DFT results

Q: What does r²SCAN+rVV10 give for La$_{4}$SBr$_{5}$ (C2/m)?
A: The computed VBM–CBM gap is 0.00 eV.

Q: What does r²SCAN give for the YFe$_{4}$Al$_{8}$ (101) surface (I4/mmm) (terminated by Al over Fe$_{2}$Al$_{2}$)?
A: The E$_{vac}$ − E$_{F}$ is 4.28 eV.

Task: estimate the r²SCAN result for the Ba$_{2}$Pd$_{6}$GaAl (11$\bar{2}$0) surface (R$\bar{3}$) (6.6-Å-thick slab).
Answer: density of states N(E) averaged over approximately E$_{F}$ ± 0.2 eV 0.438 states/eV per atom

Q: What does r²SCAN give for ScZrRhIr (F$\bar{4}$3m)?
A: The Bader volume averaged over Sc sites is 9.9 Å3, the Bader volume averaged over Zr sites is 12.9 Å3, the Bader volume averaged over Rh sites is 21.1 Å3 and the Bader volume averaged over Ir sites is 25.0 Å3.

Q: What does r²SCAN+rVV10 give for La$_{2}$ZnSnBi$_{3}$ (P$\bar{4}$m2)?
A: The heat of formation is -0.72 eV atom⁻¹.

Q: What does r²SCAN give for ThPtH (P21/m)?
A: The average Bader charge of Th is 2.02 e, the average Bader charge of Pt is -1.36 e and the average Bader charge of H is -0.66 e.

Q: What does SCAN give for Zn2GeSiN4 (I-42m)?
A: The volume is 10.7 A^3/atom.

Task: estimate the r²SCAN result for Al$_{2}$GeS (I$\bar{4}$2d) (remark: signs depend on the cell's orientation).
Answer: bare electronic contribution to r$_{63}$ 1.79 pm/V and bare electronic contribution to r$_{41}$ 1.69 pm/V

Task: estimate the r²SCAN+rVV10 result for C$_{17}$H$_{13}$N$_{3}$O (P$\bar{1}$).
Answer: electron density-of-states effective mass 7.4 m₀, conduction band effective density of states N$_{c}$ at 300 K 5.1e+20 per cm³, energy separation between the two lowest conduction bands 0.17 eV, effective mass of a hole (m*$_{h}$) 24 m₀, density of states effective mass of holes 12 m₀ and effective density of states in the valence band at 300 K 1e+21 per cm³

Task: estimate the r²SCAN+U, at the ground state's structure result for Li$_{8}$Sr$_{3}$Ca$_{3}$CuP$_{3}$N$_{12}$ (P2$_{1}$).
Answer: estimated depth of the Ce³⁺ 5d level below the conduction band edge 0.69 eV

Q: What does r²SCAN give for Sc2IrPd (P4/mmm)?
A: The N(E$_{F}$) including spin-orbit coupling is 0.46 per eV per atom.

Q: What does r²SCAN give for CaLa$_{3}$Zn$_{2}$ (Pmc2$_{1}$)?
A: The total magnetic moment per atom is 0.00 μB/atom.

Q: What does r²SCAN give for the Ca$_{4}$ZnSn$_{2}$ (0001) surface (R$\bar{3}$m) (terminated by Ca over Sn)?
A: The direction-averaged surface stress (tensile positive) is 0.6 N/m.

Task: estimate the r²SCAN result for YAuGa$_{3}$ (I$\bar{4}$m2).
Answer: average Bader charge of Y 1.69 e, average Bader charge of Au -1.14 e and average Bader charge of Ga -0.18 e

Task: estimate the r²SCAN+rVV10 with HSE06 band edges result for Ga(010)/ZrO$_{2}$(210) (polar orthorhombic hafnia structure).
Answer: barrier height Φ$_{Bn}$ 1.94 eV

Task: estimate the r²SCAN+SOC result for Cu2ZnSnTe3Se (Cm) (remark: The undoped crystal's own electrons and holes change the coefficient by 10 μV/K or more up to 10²⁰ per cm³ at 300 K, up to 10²⁰ at 600 K and up to 10²⁰ at 900 K, and the second set's often at heavier doping and lower temperature too. Those values, of which some even have their sign reversed, hang on the overlap, and on giving electrons and holes the same relaxation time. r2SCAN can close a real gap. HSE06 gives these bands a gap of 0.27 eV).
Answer: undoped electrical conductivity over relaxation time at 300 K 4.6 ×10¹⁸ per Ω m s, undoped electrical conductivity over relaxation time at 600 K 6.5 ×10¹⁸ per Ω m s and undoped electrical conductivity over relaxation time at 900 K 9.4 ×10¹⁸ per Ω m s

Task: estimate the r²SCAN+rVV10 result for NdSe(100)/BaPbO$_{3}$(100).
Answer: shortest nearest-neighbour distance across the interface 2.06 Å and interface dipole potential step ΔV -2.62 eV

Q: What does HSE give for PdPt$_{2}$Te$_{4}$ (C2/m)?
A: The computed band gap with SOC is 0.00 eV.

Q: What does r²SCAN give for the Au$_{5}$Zn$_{4}$Al (110) surface (P4/mmm) (6.7-Å-thick slab)?
A: The E$_{vac}$ − E$_{F}$ is 4.69 eV.

Task: estimate the r²SCAN+rVV10 with HSE06 band edges result for Cu$_{2}$ZnSiS$_{4}$(010) deposited on PtS$_{2}$(0001).
Answer: valence band offset ΔE$_{v}$ (positive if lower in PtS$_{2}$) 0.156 eV and conduction band offset ΔE$_{c}$ (positive if lower in PtS$_{2}$) 1.66 eV

Task: estimate the r²SCAN result for CaY3Ag2 (Pmc21).
Answer: 450 nm reflectance 46 %, 550 nm reflectance 51 %, 633 nm reflectance 54 % and 650 nm reflectance 54 %

Q: What does M08-SO give for AuGaTe$_{2}$ (P1) ((001) biaxial strain, ε = +0.5%)?
A: The computed E$_{g}$ (direct) is 2.961 eV.

Task: estimate the N12 result for double perovskite Ca$_{2}$CoTeO$_{6}$ ((001)-layered antiferromagnetic order).
Answer: max. atomic spin moment m$_{s}$ 2.463 μ_B
When Ca2CoTeO6 (P21/c) is measured, the ordered moment is 2.37 μB (for Co, at 2.2 K, by neutron diffraction, on a powder).

Q: What does r²SCAN+U give for a neutral Ni vacancy in Cu2NiMnO4 (P2/m)?
A: The change in total supercell magnetisation on introducing a vacancy is 3.96 μ_B.